compound	symmetry	expt.	theory	result
KLi(OH)2·H2O	#9	-	r2SCAN+rVV10	volume 9.0 Å³ per atom
Cu3PS4	#121	Cu3PS4 (Pmn21): volume = 17.52 Å³/atom (diffraction)	r2SCAN+rVV10	volume 16.9 Å³ per atom
KSbBr4	#52	-	r2SCAN+rVV10	density 3.88 g/cm³; energy above competing phases 24 meV/atom; cohesive energy 2.71 eV/atom
CaPd2Ge2	I4/mmm	-	DFT-LDA	volume 17.8 Å³ per atom